{"formula": "trigonal AlCaSiH", "sg": "P3m1, No. 156", "case": "under biaxial strain of -1% in the (0001) plane", "xc": "LDA", "computed E_g [eV]": 0.18}
{"formula": "rhombohedral La2TeF4", "sg": "R-3m, No. 166", "xc": "HSE06", "computed E_g [eV]": 3.22}
{"formula": "zincblende gallium monoarsenide", "sg": "F-43m, No. 216", "experimental value": "band gap 1.43 eV (bulk)", "xc": "r2SCAN", "computed E_g [eV]": 0.95}
{"formula": "hexagonal LiRbTe", "sg": "P63/mmc, No. 194", "xc": "HSE06", "computed E_g [eV]": 2.90}
{"formula": "rocksalt calcium monoselenide", "sg": "Fm-3m, No. 225", "case": "[001] axis strained uniaxially by +1.5%", "experimental value": "unstrained CaSe (Fm-3m): band gap 3.85 eV", "xc": "optB88-vdW", "computed E_g [eV]": 2.06}
{"formula": "monoclinic NiLaGeH", "sg": "Cc, No. 9", "xc": "r2SCAN", "computed E_g [eV]": 0.00}
{"formula": "hexagonal HgPdSm", "sg": "P-62m, No. 189", "xc": "PBE", "remark": "4f levels left out", "computed E_g [eV]": 0.00}
{"formula": "antiperovskite Sr3PbO", "sg": "Pm-3m", "xc": "optB88-vdW", "computed E_g [eV]": 0.00}
{"formula": "TlTcO4", "sg": "I41/a", "xc": "DD-r2SCANH with spin-orbit coupling", "computed E_g [eV]": 3.53}
{"formula": "tetragonal Ag5CsTeS2", "sg": "P4/mmm, No. 123", "xc": "HSE06", "computed E_g [eV]": 0.00}
{"formula": "tetragonal SnHf2SiO8", "sg": "I-4m2, No. 119", "xc": "PBE", "computed E_g [eV]": 3.60}
{"formula": "orthorhombic Ag3VO4 (silver orthovanadate)", "sg": "Pmn21, No. 31", "xc": "HSE06", "computed E_g [eV]": 2.10}
{"formula": "beta-thorium chloride", "xc": "r2SCAN+rVV10", "computed E_g [eV]": 4.20}
{"formula": "monoclinic TaKRb2Se4", "sg": "C2/c, No. 15", "xc": "r2SCAN", "computed E_g [eV]": 2.53}
{"formula": "rhombohedral CdPbSe2", "sg": "R-3m, No. 166", "case": "under biaxial strain of +1.5% in the (0001) plane", "xc": "r2SCAN", "computed E_g [eV]": 0.62}
{"formula": "tetragonal PbBaSe2", "sg": "P4/mmm, No. 123", "xc": "PBEsol", "computed E_g [eV]": 0.99}